Experimentally, KCoO2 (tetragonal, P4/nmm) has a density of 3.65 g/cm³ (powder, directly measured, not X-ray density). KCoO2 (I-42d, no. 122) was studied in r2SCAN+U, where its crystal density equals 3.45 g cm⁻³. Measurements on CsYZnSe3 (Cmcm) find a density of 4.864 g/cm³ (orthorhombic, single crystal, 153 K, X-ray density). CsYZnSe3 (Cmcm, no. 63) was studied in r2SCAN meta-GGA, where its crystal density equals 4.75 g cm⁻³, its formation energy with respect to competing phases equals -32 meV per atom and its cohesive energy Ec equals 3.98 eV per atom. Sr2LuGaO5 (Ima2, no. 46) was studied in r2SCAN meta-GGA, where its magnetic moment per atom equals 0.00 μ_B/atom. Ba2CaPd2 (R-3, no. 148) was studied in r2SCAN meta-GGA, where its ΔEf equals -0.54 eV per atom. BaFeAlSe4 (P-1) was studied in r2SCAN+rVV10, where its volume equals 27.3 A^3/atom. Within r2SCAN meta-GGA, Lu2MnPt2 (Cmmm, no. 65) is found to have a crystal density of 12.48 g cm⁻³, a formation energy with respect to competing phases of 167 meV per atom, a cohesive energy Ec of 5.59 eV per atom and a D(EF) of 0.54 per eV per atom. LiCo2CrO4 (P-1, no. 2) was studied in r2SCAN+U, where its site magnetic moment (max.) equals 2.62 Bohr magnetons, its μ_0M_s equals 0.95 T and its E(lowest non-FM order) − E(FM) equals -28 meV per magnetic atom. Within r2SCAN meta-GGA, AgMo4O6F14 (P-1, no. 2) is found to have a volume of 15.4 A^3/atom. NaLuSe2 (R-3m, no. 166) was studied in r2SCAN+rVV10, where its magnetic moment per atom equals 0.00 μ_B/atom. Within r2SCAN meta-GGA, SiS4 (I-42d, no. 122) is found to have a magnetic moment per atom of 0.00 μ_B/atom. LiCu2P2 (I4/mmm, no. 139) was studied in phonons alone in r2SCAN, at 300 K, where its electronic mean free path ℓ at T = 300 K calculated with r²SCAN equals 17.6 nm. Experimentally, CuAlO2 (R-3m) has a static permittivity of 5.5 (single crystal, along c, polarized infrared reflectance). 2H delafossite CuAlO2 was studied in r2SCAN meta-GGA, where its static k value equals 9.0.